Simulation summary

According to r2SCAN+U, BaNi3FeO8 (C2/m) has a bulk elastic modulus of 96 GPa.
According to r2SCAN meta-GGA, YInAl2O6 (#31) has a total magnetic moment per atom of 0.00 Bohr magnetons per atom.
At the r2SCAN meta-GGA level, SmCuCd (#189) shows a number of electrons in occupied 5d states per Sm atom of 2.5, a Sm 5d-band center vs. EF (occupied states) of -1.86 eV, a number of electrons in occupied 3d states per Cu atom of 9.7, a Cu 3d-band center vs. EF (occupied states) of -3.14 eV, a number of electrons in occupied 4d states per Cd atom of 9.9 and a Cd 4d-band center vs. EF (occupied states) of -8.96 eV.
According to r2SCAN meta-GGA, Eu2Pt4AlSi3 (#115) has a total magnetic moment per atom of 0.00 Bohr magnetons per atom.
At the r2SCAN meta-GGA level, Zr3TaN2 (P4/nmm) shows a formation enthalpy of -1.29 eV/atom.
According to r2SCAN meta-GGA, Hf4SnAsN2 (P-6m2) has a formation enthalpy of -1.24 eV/atom.
At the r2SCAN meta-GGA level, Hf4C2Te (#166) shows a width of the photon-energy range with hyperbolic dispersion of 0.05 eV and an average interband ε₂ between 800 and 2500 nm of 28.
At the HSE06 hybrid DFT level, F on Te's site in HgCd2Te2Se (Cmc21) shows a trap level Et − Ev (+/0) of 1.01 eV and a trap depth Ec − Et (+/0) of 0.00 eV.
At the HSE06 + spin-orbit coupling level, holes in CaTiSi2O7 (C2) shows a thermoelectric power at 300 K and a carrier density of 1e+18 cm⁻³ of 661 μV/K, a thermoelectric power at 300 K and a carrier density of 1e+19 cm⁻³ of 464 μV/K, a thermoelectric power at 300 K and a carrier density of 1e+20 cm⁻³ of 272 μV/K and a thermoelectric power at 300 K and a carrier density of 1e+21 cm⁻³ of 120 μV/K.
At the r2SCAN meta-GGA level, La4CoAl (#216) shows a number of electrons in occupied 5d states per La atom of 2.3, a La 5d-band center vs. EF (occupied states) of -1.41 eV, a number of electrons in occupied 4f states per La atom of 0.2, a La 4f-band center vs. EF (occupied states) of -1.09 eV, a number of electrons in occupied 3d states per Co atom of 7.9 and a Co 3d-band center vs. EF (occupied states) of -1.57 eV.
At the r2SCAN meta-GGA level, hexagonal CdTe shows an atomic volume of 35.3 A^3/atom. In experiments on CdTe (F-43m), the volume is 34.01 Å³/atom (diffraction).
According to r2SCAN with independent particles and HSE06's gap, at long wavelengths, Cs2RuO4 (Pnma) (gap: HSE06, wavelength: 589, thickness: 200) has a long-wavelength refractive index (IPA) of 1.85 and a Δn(ω→0) in the IPA of 0.030.
According to r2SCAN meta-GGA, Mg2Ag3 (#12) has a volume-specific absorption cross-section σ_abs/V of a small sphere in H₂O (400–700 nm) of 18 μm²/μm³ and a volume-specific absorption cross-section σ_abs/V of a small sphere in H₂O (700–1350 nm) of 1.4 μm²/μm³.
According to r2SCAN with HSE06 band edges, a Sn_In center in AgMgInF6 (#102) (optimal growth conditions for forming the defect) (remark: further charges may be stable) has an energy of formation for net charge -1 with the electron chemical potential at the VBM of 4.46 eV.
At the r2SCAN+rVV10 level, amorphous Si63Al17Ca10Ge10 oxide (remark: a learned potential made the glass) shows an isochoric specific heat capacity from harmonic phonons at 500 K of 0.903 kJ/(kg K) and an isochoric specific heat capacity from harmonic phonons at 600 K of 0.957 kJ/(kg K).
According to r2SCAN meta-GGA, the Nb5Te4 (210) surface (#87) has a surface energy per unit area of 0.38 J/m^2.